We ran r2SCAN+U on V<sub>2</sub>Co<sub>3</sub>O<sub>8</sub> [Cmc2<sub>1</sub>] and found that its orientation-averaged linear expansion coefficient α(300 K) is 7.7 ×10⁻⁶ K⁻¹, its average linear CTE (300–1000 K) is 9.0 ×10⁻⁶ K⁻¹, its coefficient of thermal expansion at 300 K in the full quasiharmonic approximation is 7.9 ×10⁻⁶ K⁻¹, its thermodynamic Gruneisen parameter (300 K) is 1.06, its thermal pressure coefficient at 300 K is 3.0 MPa/K and its zero-point volume expansion is 0.71 % of volume. When V2Co3O8 (Cmce) is measured, the linear thermal expansion coefficient is 7.5 10⁻⁶/K (295 K).
When DyO<sub>2</sub>H<sub>2</sub>Cl [P2<sub>1</sub>/m] is calculated with r2SCAN+rVV10 (remark: without LO-TO splitting), the highest phonon wavenumber at q = 0 (without LO–TO splitting) is 3714 cm⁻¹.
We ran PBEsol+D3(BJ) on ordered Ba<sub>0.875</sub>Ca<sub>0.125</sub>O [P-6m2] (remark: doubtful: it includes the strain energy of another functional's geometry) and found that its E<sub>f</sub> is -2.9 eV per atom.
When Cd<sub>6</sub>ZnS<sub>7</sub>HCl [Cm] is calculated with r2SCAN+rVV10, the bulk modulus is 46 GPa.
We ran DFT (r2SCAN) on Ti2Ni2Cu2InGa [P-4m2] and found that its density of states at the Fermi level is 0.46 per eV per atom.
We ran r2SCAN+U+rVV10 shifted to the HSE06 gap on TiCsCl<sub>3</sub> [C2/m] and found that its index of refraction along a at a wavelength of 589 nm is 1.78, its refractive index n along [010] at λ = 589 nm is 1.79 and its refractive index at 589 nm for light polarized along c is 1.94.
When the YPd<sub>3</sub>–GaN(0001) interface is calculated with r2SCAN with HSE06 band edges (remark: this method failed its lab check), the barrier height Φ<sub>Bn</sub> is 1.45 eV and the barrier height Φ<sub>Bp</sub> is 1.70 eV.
When Au<sub>2</sub>Pd<sub>6</sub>Zr [C2/m] is calculated with hybrid DFT (HSE06), the electronic density of states near the Fermi level (within about 0.4 eV) is 0.312 states/eV per atom.
When a neutral Sc vacancy in Sc3C4 [P4/mnc] (site 16i at 0.1 0.71 0.14, Sc-rich) is calculated with DFT (r2SCAN), the defect formation energy without geometry optimisation is 6.14 eV and the Δμ<sub>tot</sub> is 0.0 μB.
We ran HSE06+D3 on Mn<sub>16</sub>AgO<sub>48</sub>Cl<sub>15</sub> [Pm] and found that its ρ<sub>calc</sub> is 2.73 g cm⁻³.
When CaI<sub>2</sub> [P-3m1] is calculated with r2SCAN0, the calculated band gap is 5.8 eV. Experiment gives it a band gap of 6.0 eV.
When RbCmCl<sub>4</sub> [P-1] is calculated with r2SCAN+rVV10, the E<sub>f</sub> is -2.5 eV per atom.
We ran r2SCAN+rVV10 on Pa<sub>2</sub>Tl<sub>3</sub>RbSe<sub>6</sub> [C2/m] and found that its Rb-site V<sub>zz</sub> is 5.88 ×10²¹ V/m², its asymmetry parameter of the electric field gradient at Rb is 0.81, its magnitude of C<sub>Q</sub>(Rb) is 19.0 MHz and its maximum rubidium nuclear quadrupole resonance (NQR) frequency is 10.5 MHz.
We ran DFT (r2SCAN) on Zr [P6<sub>3</sub>/mmc] and found that its real dielectric function ε<sub>1</sub>(633 nm) is -0.69 and its ε″(633 nm) is 21.
We ran r2SCAN+rVV10 on glassy Ta<sub>0.6</sub>Zr<sub>0.32</sub>Ba<sub>0.08</sub>O<sub>x</sub> (remark: a learned potential made the glass) and found that its isochoric specific heat capacity from harmonic phonons at 500 K is 0.387 J g⁻¹ K⁻¹ and its isochoric specific heat capacity from harmonic phonons at 600 K is 0.400 J g⁻¹ K⁻¹.
We ran DFT (r2SCAN) on AlCr<sub>4</sub>V<sub>5</sub> [P4/mmm] and found that its Al-site V<sub>zz</sub> is -1.04 ×10²¹ V/m², its asymmetry parameter of the electric field gradient at Al is 0.00, its magnitude of C<sub>Q</sub>(Al) is 3.68 MHz and its maximum aluminum nuclear quadrupole resonance (NQR) frequency is 1.11 MHz.
When BiPd<sub>14</sub>Mn [P4/mmm] is calculated with DFT (r2SCAN), the electronic density of states N(E<sub>F</sub>) with SO coupling is 1.05 per eV per atom.
We ran DFT (r2SCAN) on Ir<sub>3</sub>Sr<sub>5</sub>O<sub>12</sub> [P-62m] and found that its Ir spin moment magnitude (with SOC) is 0.65 μB and its total spin magnetic moment with spin-orbit coupling is 1.51 μB per formula unit.
We ran r2SCAN+rVV10 on Li(110) on PtCoO2(11−20) (delafossite structure) (remark: this method failed its lab check) and found that its interface separation energy is 2.87 J m-2, its W<sub>ad</sub> (capped at 2γ_metal) is 1.10 J m-2 and its Young contact angle θ<sub>Y</sub> is 0 °.
We ran DFT (r2SCAN) on CeP5 [P21/m] and found that its K/G is 1.43, its speed of sound (longitudinal) is 4.46 km s⁻¹, its S-wave velocity V<sub>S</sub> is 2.68 km s⁻¹, its Debye-averaged speed of sound is 2.96 km s⁻¹, its Θ<sub>D</sub> is 319 K and its amorphous limit of the lattice thermal conductivity is 0.71 W/(m K).
We ran DFT (PBEsol) on WAl<sub>3</sub>Sc<sub>3</sub>O<sub>12</sub> [R3] and found that its average volume per atom is 10 Å^3/atom.
When electron carriers in ferroelectric orthorhombic ZrO<sub>2</sub> is calculated with PBEsol on HSE06 bands+SOC, the a-axis conductivity mass at 300 K is 3.8 m₀, the conductivity effective mass along b at 300 K is 3.3 m₀ and the conductivity effective mass along the c axis at 300 K is 1.5 m₀.
When BiOF(001) (P4/nmm) covered by Sc<sub>4</sub>C<sub>3</sub>(100) (I-43d) is calculated with r2SCAN+rVV10, the work of separation per unit area is 1.64 J m-2, the smallest cross-interface atomic separation is 1.95 angstrom and the interface dipole barrier is -1.81 eV.
When the AlPt–HfSiO<sub>4</sub> interface is calculated with DFT (r2SCAN) (remark: a learned potential made the glass; this method failed a lab check: effective work function on HfO₂), the metal gate effective work function is 4.41 eV.
When Bi<sub>3</sub>Zr<sub>5</sub>N [P6<sub>3</sub>/mcm] is calculated with DFT (r2SCAN), the Zr 4d contribution to N(E<sub>F</sub>) in states per eV per Zr atom is 1.02, the Bi 6s contribution to N(E<sub>F</sub>) in states per eV per Bi atom is 0.034, the Bi 6p contribution to N(E<sub>F</sub>) in states per eV per Bi atom is 0.13 and the N 2p contribution to N(E<sub>F</sub>) in states per eV per N atom is 0.12.
We ran hybrid DFT (HSE06) on a substitutional Li impurity at the Ga site adjacent to a substitutional Be impurity at the Ga site (Li<sub>Ga</sub>–Be<sub>Ga</sub>) in β-Ga<sub>2</sub>O<sub>3</sub> [C2/m] (remark: the host may rearrange around Be_Ga–Li_Ga(+2); shallow levels aren't counted) and found that its maximum stable charge is 2 e.
We ran r2SCAN and HSE06 on hexagonal Gd$_3$MgAlS$_7$ [P6$_3$] and found that its highest electromechanical coupling k² in the thickness-shear mode is 3.9 %, its max. e31,f (clamped film) is 0.48 C m⁻² and its maximum harvesting FOM (e<sub>31</sub>,f)²/(ε_0ε_r) is 1.7 GPa.
When Co<sub>9</sub>Li<sub>3</sub>O<sub>16</sub> [P1] is calculated with r2SCAN+U, the distance between the nearest cobalt and oxygen atoms is 1.85 angstrom and the distance between the nearest lithium and oxygen atoms is 1.90 angstrom.
When PaCa<sub>2</sub>P<sub>3</sub> [C2/m] is calculated with hybrid DFT (HSE06), the calculated band gap is 1.5 eV.
We ran r2SCAN+U on Sr2CoO4 [Cmce] and found that its valence-band effective DOS at 300 K is 9.7e+19 per cm³, its energy separation to the next valence band of the same spin is 0.15 eV and its energy separation between the spin-up and spin-down valence-band maxima is 0.13 eV.
When SrZnOSe [P63mc] is calculated with AMSET without the carriers' screening of phonons (r2SCAN's bands fitted to HSE06's, with spin-orbit coupling), the p-type carrier mobility at 600 K computed with AMSET is 7 cm²/(V s), the AMSET power factor S²σ at optimal hole doping at 600 K is 4.0 μW/(cm K²), the p-type Seebeck coefficient S (10¹⁹ cm⁻³, 600 K, AMSET) is 355 uV/K, the ZT_max (p-type, T = 600 K, κ<sub>ph</sub> assumed) is 0.16, the hole drift mobility along the second-best axis at T = 600 K from AMSET is 10 cm²/(V s) and the polar optical phonon scattering rate of holes in the pure crystal at 600 K is 314.8 per ps.
We ran DFT (r2SCAN) on IrEuRbH<sub>6</sub> [F-43m] and found that its distance between the nearest iridium and hydrogen atoms is 1.68 angstrom, its distance between the nearest europium and hydrogen atoms is 2.80 angstrom and its distance between the nearest rubidium and hydrogen atoms is 2.80 angstrom.